{"compound": "(NH4)2Ni(SO4)2·6H2O", "space_group": "P21/c", "method": "r²SCAN+U+rVV10", "energy of formation [eV/atom]": -1.11}
{"compound": "orthorhombic La2AuScTe5", "space_group": "No. 36", "method": "r²SCAN+rVV10", "energy of formation [eV/atom]": -1.44}
{"compound": "orthorhombic SiSe", "space_group": "No. 36", "method": "r2SCAN", "energy of formation [eV/atom]": -0.34}
{"compound": "cubic YbTi2Al20", "space_group": "No. 227", "method": "r2SCAN", "energy of formation [eV/atom]": -0.23}
{"compound": "tetragonal Li2TlAsSe4", "space_group": "No. 121", "method": "MS-PBEl", "energy of formation [eV/atom]": -0.61}
{"compound": "PdTeSe", "space_group": "P3m1", "method": "MS0", "energy of formation [eV/atom]": -0.38}
{"compound": "orthorhombic Cu3Mo2O9", "space_group": "No. 62", "method": "r2SCAN", "energy of formation [eV/atom]": -1.51}
{"compound": "tetragonal GdAu2Si2", "space_group": "No. 139", "method": "r2SCAN", "energy of formation [eV/atom]": -0.60}
{"compound": "CaY3Pd12", "space_group": "P4/mmm", "method": "r2SCAN", "energy of formation [eV/atom]": -0.79}
{"compound": "tetragonal Ti2NbGa2", "space_group": "No. 127", "method": "r2SCAN", "energy of formation [eV/atom]": -0.43}
{"compound": "tetragonal La4Sb2Te", "space_group": "No. 122", "method": "r²SCAN+rVV10", "energy of formation [eV/atom]": -1.42}
{"compound": "MgZn2-type UNi2", "method": "r2SCAN", "energy of formation [eV/atom]": -0.23, "observed": "formation enthalpy -113.7 kJ/mol, or -0.3927 eV/atom (295 K, solution calorimetry in liquid aluminium)"}
{"compound": "orthorhombic Mg3Au2Zn", "space_group": "No. 65", "method": "r2SCAN", "energy of formation [eV/atom]": -0.46}
{"compound": "orthorhombic Ca6Ag5In", "space_group": "No. 65", "method": "r2SCAN", "energy of formation [eV/atom]": -0.32}
{"compound": "orthorhombic AlPt", "space_group": "No. 51", "method": "MACE-MPA-0 (machine-learned potential)", "energy of formation [eV/atom]": -0.95, "observed": "AlPt (P213): formation enthalpy -47.95 kcal/mol (298 K)"}
{"compound": "rhombohedral BSiPN4", "space_group": "No. 146", "method": "r²SCAN+D4", "energy of formation [eV/atom]": -0.99}